Laboratory data

Task: give the experimental result for BP (F-43m, Z = 4).
Answer: unit cell volume 93.45 Å³

Q: What unit cell volume has been measured for Sm (P63/mmc, 2 atoms per cell, diffraction)?
A: 67.57 Å³.

Q: What unit cell volume has been measured for Co2HfGa (Fm-3m, Z = 4)?
A: 219.5 Å³.

Task: give the experimental result for KCu4S3 (KCu4S3 type, P4/mmm, 8 atoms per cell, single crystal, X-ray diffraction).
Answer: unit cell volume 141.7 Å³

Q: What unit cell volume has been measured for MnGa2H16C4S4N4 (C2/c, 124 atoms per cell, 293 K, diffraction)?
A: 1356 Å³.

Q: What unit cell volume has been measured for C16H10Cu3N7S3 (P1, Z = 1, 293 K, diffraction)?
A: 502.5 Å³.

Task: give the experimental result for FeB2 (P6/mmm, 3 atoms per cell, diffraction).
Answer: unit cell volume 24.37 Å³

Q: What unit cell volume has been measured for U3O8 (P-31m, Z = 1, diffraction)?
A: 166.4 Å³.

Q: What unit cell volume has been measured for NaK3(SO4)2 (P-3m1, 14 atoms per cell)?
A: 204.4 Å³.

Q: What unit cell volume has been measured for GaS (P63/mmc, 8 atoms per cell, diffraction)?
A: 172.5 Å³.

Q: What unit cell volume has been measured for Nd2Mo4O15 (P-1, 42 atoms per cell, 293 K, diffraction)?
A: 643.9 Å³.

Task: give the experimental result for LiFeAs (anti-PbFCl type, P4/nmm, Z = 2).
Answer: unit cell volume 90.56 Å³